Task: estimate the SG4 result for TiSi (Cmmm) (uniaxial [001] strain of +1.5%).
Answer: volume 14.1 Å3/atom

Task: estimate the HISS result for NiB (P6₃/mmc).
Answer: volume 8.2 Å3/atom
Experiment gives NiB (Cmcm) a volume of 8.02 Å³/atom (diffraction).

Q: What does rev-vdW-DF2 give for Na₂N (Immm)?
A: The volume is 24.9 Å3/atom.

Task: estimate the r2SCANh result for B2 CuSc.
Answer: volume 17.0 Å3/atom
When CuSc (Pm-3m) is measured, the volume is 17.26 Å³/atom (diffraction).